compound	symmetry	experiment	functional	result
NaTl₃Th₂Te₆	C2/m	-	AMSET (on r2SCAN's bands)	electron mobility (μe) in the PD 3.5 cm²/Vs; hole drift mobility in the photodiode 47.7 cm²/Vs
Pd₂As	Amm2	Pd2As (Cmc21): volume = 14.98 Å³/atom (diffraction)	r2SCAN	atomic volume 15.9 Å3/atom